Calculated properties

With DFT-r2SCAN, we obtain for TiAl2Si (#139) a cell volume per atom of 14.8 A^3/atom. Calculations on CrRh3 (Pm-3m) with DFT-r2SCAN yield a cell volume per atom of 13.6 A^3/atom. Calculations on Ca2Co3Au (#166) (under biaxial strain of -1% in the (10-10) plane) with DFT-r2SCAN yield a cell volume per atom of 16.9 A^3/atom. With DFT-r2SCAN, we obtain for Ac2PH2Cl (#164) a cell volume per atom of 21.4 A^3/atom. With DFT-r2SCAN, we obtain for MoCrP4 (#8) a cell volume per atom of 13.6 A^3/atom. Calculations on Li2MgUS4 (#10) with DFT-r2SCAN yield a cell volume per atom of 19.4 A^3/atom. Calculations on TiNb2S9 (#11) with r²SCAN+rVV10 yield a cell volume per atom of 18.9 A^3/atom. With DFT-r2SCAN, we obtain for IrNi3Si2 (#187) a cell volume per atom of 11.7 A^3/atom. Calculations on CdHgSeTe (Pm) (-1.6% uniaxial strain along [001]) with DFT-HSE06 yield a cell volume per atom of 32.0 A^3/atom. With PET-OMAD-S (machine-learned potential), we obtain for Al6N3PAs2 (#157) a cell volume per atom of 15.6 A^3/atom. Calculations on ZnAl3 (#187) with DFT-r2SCAN yield a cell volume per atom of 15.7 A^3/atom. With DFT-PBEsol, we obtain for La2Sb4O8BrCl (I4/mmm) a cell volume per atom of 16.5 A^3/atom. Calculations on Cs4AuBr7 (C2/m) with r²SCAN+rVV10 yield a cell volume per atom of 42.0 A^3/atom. With r²SCAN+rVV10, we obtain for SiSSe (Ima2) a cell volume per atom of 26.4 A^3/atom. With rigid-ion Morse (force field), we obtain for ordered Mg0.6Zn0.4O (#166) (under biaxial strain of -1.6% in the (0001) plane) a cell volume per atom of 9.1 A^3/atom. Calculations on ordered GeS0.4Se1.2Te0.4 (#156) with rVV10 yield a cell volume per atom of 24.2 A^3/atom. Calculations on kesterite-type Cu2ZnGeS4 with r²SCAN+rVV10 yield a cell volume per atom of 18.3 A^3/atom. Calculations on YNi3ZnAl (#10) with DFT-r2SCAN yield a cell volume per atom of 14.5 A^3/atom. With DFT-r2SCAN, we obtain for Li2TiN2 (#137) a cell volume per atom of 10.1 A^3/atom. Calculations on LiS (#194) (under biaxial strain of +4.5% in the (0001) plane) with MS-PBEl yield a cell volume per atom of 18.4 A^3/atom. With DFT-r2SCAN, we obtain for Sr3Pd3Sb (#63) a cell volume per atom of 26.1 A^3/atom. With r²SCAN+rVV10, we obtain for Ba3Zr2S6 (R-3c) a cell volume per atom of 25.4 A^3/atom. With PET-MAD-S 1.6 (machine-learned potential), we obtain for PoCl2 (#225) a cell volume per atom of 28.9 A^3/atom. When PoCl2 (Pmmm) is measured, the volume is 23.77 Å³/atom (diffraction). Calculations on MgZr3N (#47) (under biaxial strain of -3.6% in the (100) plane) with PET-OMAD-S (machine-learned potential) yield a cell volume per atom of 17.6 A^3/atom.